DFT results

1. rhombohedral MgSn2As2 (space group R-3m, rhombohedral): r2SCAN+rVV10 volume 23.7 Å³ per atom
2. monoclinic KInNb2B4O12 (space group Pc, monoclinic): DFT (r2SCAN) volume 13.5 Å³ per atom
3. CdZn3SeTe3 (space group Amm2), -0.5% biaxial strain in the (010) plane: DFT (PBEsol) volume 27.8 Å³ per atom
4. Sr2Ca2Mg2As3P (space group Cm): DFT (PBEsol) volume 25.4 Å³ per atom
5. ErAsTe (space group Pnma): DFT (r2SCAN) volume 24.7 Å³ per atom [experiment: volume = 24.27 Å³/atom (153 K, diffraction)]
6. tetragonal YNiBN (space group P4/nmm, tetragonal): DFT (r2SCAN) volume 11.3 Å³ per atom
7. wurtzite-stannite Cu2CdSiSe4: DFT (r2SCAN) volume 22.4 Å³ per atom
8. trigonal RbNiIrCl6 (space group P312, trigonal): r2SCAN+U+rVV10 volume 26.7 Å³ per atom
9. triclinic K2ReBrCl6 (space group P1, triclinic): r2SCAN+rVV10 volume 32.3 Å³ per atom
10. palmierite-type barium orthophosphate: DFT (r2SCAN) volume 14.7 Å³ per atom [experiment: volume = 14.64 Å³/atom (diffraction)]
11. orthorhombic Nb2AgRuIr2Cu2 (space group Pmmm, orthorhombic), SL with (m, n) = (1, 1): DFT (r2SCAN) volume 14.6 Å³ per atom
12. tetragonal Ga2At3 (space group I41/amd, tetragonal), +1.5% equibiaxial strain in (110): PET-MAD-S 1.6 (machine-learned potential) volume 38.1 Å³ per atom